[r²SCAN] BaMg2Sn2 (space group P4/nmm): V/N = 29.2 Å³ per atom
[PBEsol] Rb2KTeH (space group P4/mmm), +2% uniaxial strain along [100]: V/N = 33.0 Å³ per atom
[r²SCAN] Mg2Co2P (space group P4/mbm): V/N = 13.9 Å³ per atom
[r²SCAN] Ag3Cr3TiS8 (space group Cm): V/N = 19.1 Å³ per atom
[r²SCAN] Sc6Cu2In (space group Immm): V/N = 21.2 Å³ per atom
[r²SCAN] Ruddlesden-Popper K3Zn2F7: V/N = 14.4 Å³ per atom [observed: volume 14.60 Å³/atom (diffraction)]
[SCAN] alpha-CaB4O7: V/N = 9.8 Å³ per atom
[PET-OMAD-S (machine-learned potential)] NbIr3 (space group P63/mmc): V/N = 14.6 Å³ per atom [observed: NbIr3 (Pm-3m): volume 14.72 Å³/atom (diffraction)]
[HSE06] Mg3ZnO4 (space group P4/nmm): V/N = 9.4 Å³ per atom
[r²SCAN] CdZn3STe3 (space group R3m): V/N = 27.7 Å³ per atom
[AM05] AlInGaBAs4 (space group Pm): V/N = 21.9 Å³ per atom
[r²SCAN] Pd12GaSb3 (space group P4/mmm): V/N = 15.8 Å³ per atom